C4H6LiN3O6 (P-1, 40 atoms per cell, 298 K, diffraction) | experimental | volume of the conventional unit cell 382.6 Å³, or 9.56 Å³ per atom
V3B4 (Immm, Z = 2, diffraction) | experimental | volume of the conventional unit cell 119.2 Å³, or 8.52 Å³ per atom
Li3Ni2SbO6 (C2/m, 24 atoms per cell, 298 K, diffraction) | experimental | volume of the conventional unit cell 225.7 Å³, or 9.40 Å³ per atom
UBi2 (Fe2As type, P4/nmm, 6 atoms per cell, x-ray diffraction) | experimental | volume of the conventional unit cell 176.6 Å³, or 29.44 Å³ per atom